Simulation summary

Within PET-OMAD-S (machine-learned potential), pyrite-type MgTe2 (Pa-3) is found to have a lowest optical phonon at the zone centre (negative if imaginary) of 51.14 cm⁻¹, a mean linear thermal expansion coefficient at 300 K of 15.36 10⁻⁶/K, a mean Grüneisen parameter at 300 K of 1.351, a heat capacity at constant pressure at 300 K of 73.08 J/(mol K) and an entropy at 298.15 K of 122.61 J/(mol K). antiperovskite Sc3AlC (Pm-3m) was studied in PBEsol, where its lowest optical phonon at the zone centre (negative if imaginary) equals 186.2 cm⁻¹, its mean linear thermal expansion coefficient at 300 K equals 7.330 10⁻⁶/K, its mean Grüneisen parameter at 300 K equals 1.169, its heat capacity at constant pressure at 300 K equals 108.50 J/(mol K) and its entropy at 298.15 K equals 116.60 J/(mol K). A15 W₃Si (Pm3̄n) was studied in PBEsol, where its lowest optical phonon at the zone centre (negative if imaginary) equals 108.8 cm⁻¹, its mean linear thermal expansion coefficient at 300 K equals 5.673 10⁻⁶/K, its mean Grüneisen parameter at 300 K equals 1.942, its heat capacity at constant pressure at 300 K equals 93.96 J/(mol K) and its entropy at 298.15 K equals 121.44 J/(mol K). Within PET-OMAD-S (machine-learned potential), defect chalcopyrite zinc aluminum selenide (ZnAl2Se4) is found to have a lowest optical phonon at the zone centre (negative if imaginary) of 79.40 cm⁻¹, a mean linear thermal expansion coefficient at 300 K of 9.440 10⁻⁶/K, a mean Grüneisen parameter at 300 K of 0.724, a heat capacity at constant pressure at 300 K of 160.79 J/(mol K) and an entropy at 298.15 K of 230.72 J/(mol K). Measurements on BeTe (F-43m) find a linear thermal expansion coefficient of 7.66 10⁻⁶/K (300 K, handbook value). Measurements on BeTe (zinc blende, F-43m) find a linear thermal expansion coefficient of 7.66 10⁻⁶/K (300 K). wurtzite beryllium telluride (BeTe) (P6₃mc) was studied in PBEsol, where its lowest optical phonon at the zone centre (negative if imaginary) equals 65.59 cm⁻¹, its mean linear thermal expansion coefficient at 300 K equals 7.329 10⁻⁶/K, its thermal expansion coefficient across the c axis at 300 K equals 7.407 10⁻⁶/K, its thermal expansion coefficient along the c axis at 300 K equals 7.172 10⁻⁶/K, its mean Grüneisen parameter at 300 K equals 0.855 and its heat capacity at constant pressure at 300 K equals 41.30 J/(mol K). When Ta2C (P-3m1) at ambient pressure is measured, the linear thermal expansion coefficient is 7.8 10⁻⁶/K. When Ta2C (hexagonal, P-3m1) at ambient pressure is measured, the heat capacity is 60.9 J/(mol K) (298 K). anti-CdI2-type tantalum hemicarbide (Ta2C) (3 GPa) was studied in PBEsol, where its lowest optical phonon at the zone centre (negative if imaginary) equals 131.6 cm⁻¹, its mean linear thermal expansion coefficient at 300 K equals 3.956 10⁻⁶/K, its thermal expansion coefficient across the c axis at 300 K equals 4.111 10⁻⁶/K, its thermal expansion coefficient along the c axis at 300 K equals 3.646 10⁻⁶/K, its mean Grüneisen parameter at 300 K equals 1.391 and its heat capacity at constant pressure at 300 K equals 59.58 J/(mol K). InBNSb (R3m) was studied in PBEsol, where its lowest optical phonon at the zone centre (negative if imaginary) equals 79.41 cm⁻¹, its mean linear thermal expansion coefficient at 300 K equals 7.153 10⁻⁶/K, its thermal expansion coefficient across the c axis at 300 K equals 6.609 10⁻⁶/K, its thermal expansion coefficient along the c axis at 300 K equals 8.240 10⁻⁶/K, its mean Grüneisen parameter at 300 K equals 1.086 and its heat capacity at constant pressure at 300 K equals 78.88 J/(mol K). PdAuSn (I4/mmm) was studied in PET-OMAD-S (machine-learned potential), where its lowest optical phonon at the zone centre (negative if imaginary) equals 53.79 cm⁻¹, its mean linear thermal expansion coefficient at 300 K equals 16.54 10⁻⁶/K, its mean Grüneisen parameter at 300 K equals 2.627, its heat capacity at constant pressure at 300 K equals 75.99 J/(mol K) and its entropy at 298.15 K equals 135.69 J/(mol K).